Within PBEsol+DMFT, tetragonal YRh2B2C(100) surface (I4/mmm) (t_film = 3.7 Å) is found to have an electronic heat capacity coefficient γ of 5.052 mJ/(mol K²).

Within r2SCAN+rVV10, hexagonal HgP2 (P6_3/mmc) is found to have a vibrational entropy (50 K) of 33.6 J/(mol K), a vibrational entropy (100 K) of 59.7 J/(mol K), a vibrational entropy (200 K) of 95.7 J/(mol K), a vibrational entropy (298 K) of 120.9 J/(mol K), a vibrational entropy (600 K) of 169.8 J/(mol K) and a vibrational entropy (1000 K) of 207.0 J/(mol K).

Within PBEsol+DMFT, orthorhombic CrRu3 (Pmmn) is found to have an electronic heat capacity coefficient γ of 13.068 mJ/(mol K²).

tetragonal Sr2CuRuO6 (I4/m) was studied in r2SCAN, where its energy above hull equals 38 meV/atom, its cohesive energy equals 4.97 eV/atom, its states at Fermi level equals 0.11 per eV per atom, its unenhanced Sommerfeld coefficient equals 2.5 mJ/(mol K²) and its density equals 6.00 g/cm³.

Within first-order quasi-harmonic phonons in HSE06 (with r2SCAN's k-mesh correction), orthorhombic MgAl2GeN4 (Pmn2_1) is found to have a mean linear thermal expansion at 300 K by HSE06 of 3.5 10⁻⁶/K, a mean linear thermal expansion from 300 to 1000 K by HSE06 of 5.2 10⁻⁶/K, a mean Grüneisen parameter at 300 K by HSE06 of 0.80, a thermal pressure coefficient at 300 K by HSE06 of 1.92 MPa/K, a Reuss bulk modulus at 300 K by HSE06 of 183.5 GPa and a heat capacity at constant pressure at 300 K by HSE06 of 128.0 J/(mol K).

monoclinic Zr6AlGe (Cm) was studied in PET-OMat, harmonic, at constant volume, on a structure that the potential relaxed and DFT didn't, where its harmonic heat capacity at 298 K by a learned potential equals 189.6 J/(mol K).

triclinic CaBiO(PO4) (P-1) was studied in r2SCAN, where its isochoric heat capacity (50 K) equals 29.6 J/(mol K), its isochoric heat capacity (100 K) equals 68.8 J/(mol K), its isochoric heat capacity (200 K) equals 116.0 J/(mol K), its isochoric heat capacity (298 K) equals 143.2 J/(mol K), its isochoric heat capacity (600 K) equals 178.4 J/(mol K) and its isochoric heat capacity (1000 K) equals 191.2 J/(mol K).

tetragonal LaSc4Al5 (P4/mmm) was studied in r2SCAN, where its energy above hull equals 34 meV/atom, its cohesive energy equals 4.24 eV/atom, its states at Fermi level equals 0.43 per eV per atom, its unenhanced Sommerfeld coefficient equals 10.2 mJ/(mol K²) and its density equals 3.63 g/cm³.

Within r2SCAN, tetragonal Sr2CuO4 (I4/mmm) is found to have an energy above hull of 33 meV/atom, a cohesive energy of 4.71 eV/atom, a states at Fermi level of 0.18 per eV per atom, an unenhanced Sommerfeld coefficient of 2.87 mJ/(mol K²) and a density of 5.54 g/cm³.

orthorhombic TmNiGa4 (Cmcm) was studied in r2SCAN, where its energy above hull equals 0.0 meV/atom, its states at Fermi level equals 0.28 per eV per atom, its unenhanced Sommerfeld coefficient equals 3.96 mJ/(mol K²) and its density equals 8.54 g/cm³.

Co2RuTa4Se12 (C2/m) was studied in r2SCAN+rVV10, where its energy above hull equals 44 meV/atom, its cohesive energy equals 5.05 eV/atom, its states at Fermi level equals 0.22 per eV per atom, its unenhanced Sommerfeld coefficient equals 10.1 mJ/(mol K²), its density equals 7.80 g/cm³ and its formation energy with spin-orbit coupling equals -0.708 eV/atom.

Within PBEsol+DMFT, tetragonal Mg4TiAg (P4/mmm) (fixed Mg4ScAg cell) is found to have an electronic heat capacity coefficient γ of 17.226 mJ/(mol K²).

Within r2SCAN, orthorhombic Ti3VC4 (Cmmm) is found to have an isochoric heat capacity (100 K) of 34.4 J/(mol K), an isochoric heat capacity (200 K) of 96.8 J/(mol K), an isochoric heat capacity (298 K) of 136.8 J/(mol K), an isochoric heat capacity (600 K) of 180.0 J/(mol K) and an isochoric heat capacity (1000 K) of 192.0 J/(mol K).

Zr10NiSnSb4 (I422) was studied in r2SCAN, where its energy above hull equals 21 meV/atom, its cohesive energy equals 5.39 eV/atom, its states at Fermi level equals 0.68 per eV per atom, its unenhanced Sommerfeld coefficient equals 25.6 mJ/(mol K²), its density equals 7.59 g/cm³ and its formation energy with spin-orbit coupling equals -0.702 eV/atom.

Within r2SCAN, L12 FePt3 (Pm-3m) is found to have a vibrational entropy (50 K) of 17.2 J/(mol K), a vibrational entropy (100 K) of 55.6 J/(mol K), a vibrational entropy (200 K) of 113.6 J/(mol K), a vibrational entropy (298 K) of 151.2 J/(mol K), a vibrational entropy (600 K) of 219.6 J/(mol K) and a vibrational entropy (1000 K) of 270.4 J/(mol K).

monoclinic Sr2Ni2ZrS5 (C2/m) was studied in r2SCAN, where its energy above hull equals 48 meV/atom, its cohesive energy equals 4.94 eV/atom, its states at Fermi level equals 0.35 per eV per atom, its unenhanced Sommerfeld coefficient equals 8.2 mJ/(mol K²) and its density equals 4.52 g/cm³.

Within r2SCAN, tetragonal HfTa4Mn5 (P4/mmm) is found to have an energy above hull of 38 meV/atom, a cohesive energy of 5.53 eV/atom, a states at Fermi level of 0.40 per eV per atom, an unenhanced Sommerfeld coefficient of 9.4 mJ/(mol K²), a density of 13.61 g/cm³ and a formation energy with spin-orbit coupling of -0.113 eV/atom.

Within r2SCAN+rVV10, melt-quenched amorphous Ti0.84Si0.09Nb0.07Ox (remark: a learned potential made the glass) is found to have a vibrational entropy at 300 K of 2.01 k_B per atom and a zero-point energy of 77.3 meV/atom.

In experiments on Y3Al5O12 (Ia-3d), the volume is 10.77 Å³/atom (293 K, diffraction), the density is 4.56 g/cm³ (298 K, Ce-activated), the bulk modulus is 180 GPa and the heat capacity is 350 J/(mol K) (cubic). yttrium aluminum garnet (YAG) (Y3Al5O12) was studied in r2SCAN, where its volume at 300 K equals 10.95 Å³/atom, its density at 300 K equals 4.50 g/cm³, its static bulk modulus equals 187 GPa, its bulk modulus at 0 K equals 182 GPa, its bulk modulus at 300 K equals 180 GPa and its heat capacity at constant pressure at 300 K equals 352 J/(mol K).

triclinic C3BiH9 (P-1) was studied in r2SCAN+rVV10, where its vibrational entropy (50 K) equals 40 J/(mol K), its vibrational entropy (100 K) equals 84 J/(mol K), its vibrational entropy (200 K) equals 150 J/(mol K), its vibrational entropy (298 K) equals 199 J/(mol K), its vibrational entropy (600 K) equals 316 J/(mol K) and its vibrational entropy (1000 K) equals 428 J/(mol K).

Within r2SCAN+U, tetragonal MgMnVF6 (P4_2nm) is found to have a vibrational entropy (50 K) of 10.8 J/(mol K), a vibrational entropy (100 K) of 47.7 J/(mol K), a vibrational entropy (200 K) of 131.4 J/(mol K), a vibrational entropy (298 K) of 200.7 J/(mol K), a vibrational entropy (600 K) of 343.8 J/(mol K) and a vibrational entropy (1000 K) of 455.4 J/(mol K).

Within r2SCAN, tetragonal PtAg5Au4 (P4/mmm) is found to have an energy above hull of 16 meV/atom, a cohesive energy of 3.44 eV/atom, a states at Fermi level of 0.28 per eV per atom, an unenhanced Sommerfeld coefficient of 6.6 mJ/(mol K²), a density of 14.78 g/cm³ and a formation energy with spin-orbit coupling of -0.058 eV/atom.

cubic Ti2TaGe (Fm-3m) was studied in PBEsol+DMFT, where its electronic heat capacity coefficient γ equals 7.888 mJ/(mol K²).

Mg2Au3 (I4/mmm) was studied in r2SCAN, where its energy above hull equals 0.0 meV/atom, its cohesive energy equals 3.27 eV/atom, its states at Fermi level equals 0.25 per eV per atom, its unenhanced Sommerfeld coefficient equals 2.90 mJ/(mol K²), its density equals 12.14 g/cm³ and its formation energy with spin-orbit coupling equals -0.537 eV/atom.

cubic Ca24Sn3TeO32 (Pm-3m) was studied in a learned potential, harmonic, on a structure that the potential relaxed and DFT didn't, where its ratio of the lowest phonon gap's upper edge to its lower (1 if there is no gap) by a learned potential equals 1, its zero-point energy by a learned potential equals 57.9 meV per atom and its vibrational entropy at 298 K by a learned potential equals 1182 J/(mol K).

Within r2SCAN, monoclinic Au2GaBi2 (C2/m) is found to have an energy above hull of 86 meV/atom, a cohesive energy of 2.86 eV/atom, a states at Fermi level of 0.40 per eV per atom, an unenhanced Sommerfeld coefficient of 4.70 mJ/(mol K²), a density of 12.36 g/cm³ and a formation energy with spin-orbit coupling of 0.000 eV/atom.

Within r2SCAN, Heusler YAu2In is found to have an isochoric heat capacity (50 K) of 61.2 J/(mol K), an isochoric heat capacity (100 K) of 85.6 J/(mol K), an isochoric heat capacity (200 K) of 95.6 J/(mol K), an isochoric heat capacity (298 K) of 98.0 J/(mol K), an isochoric heat capacity (600 K) of 99.2 J/(mol K) and an isochoric heat capacity (1000 K) of 99.6 J/(mol K).

Within PBEsol+DMFT, rhombohedral Hf2Mn3Fe (R-3m) is found to have an electronic heat capacity coefficient γ of 46.878 mJ/(mol K²).

orthorhombic Y5As4S (Immm) was studied in r2SCAN, where its energy above hull equals 5 meV/atom, its cohesive energy equals 5.44 eV/atom, its states at Fermi level equals 0.18 per eV per atom, its unenhanced Sommerfeld coefficient equals 4.4 mJ/(mol K²) and its density equals 5.37 g/cm³.

La2Zn6In (P-3m1) was studied in r2SCAN, where its energy above hull equals 63 meV/atom, its cohesive energy equals 2.49 eV/atom, its states at Fermi level equals 0.54 per eV per atom, its unenhanced Sommerfeld coefficient equals 11.52 mJ/(mol K²) and its density equals 7.10 g/cm³.

Within PBEsol+DMFT, rhombohedral TaRuNiSi3 (R3m) is found to have an electronic heat capacity coefficient γ of 5.628 mJ/(mol K²).

Within r2SCAN+U, triclinic Dy2Co(SO4)2(TeO3)2 (P-1) is found to have a vibrational entropy (50 K) of 38 J/(mol K), a vibrational entropy (100 K) of 124 J/(mol K), a vibrational entropy (200 K) of 290 J/(mol K), a vibrational entropy (298 K) of 422 J/(mol K), a vibrational entropy (600 K) of 718 J/(mol K) and a vibrational entropy (1000 K) of 966 J/(mol K).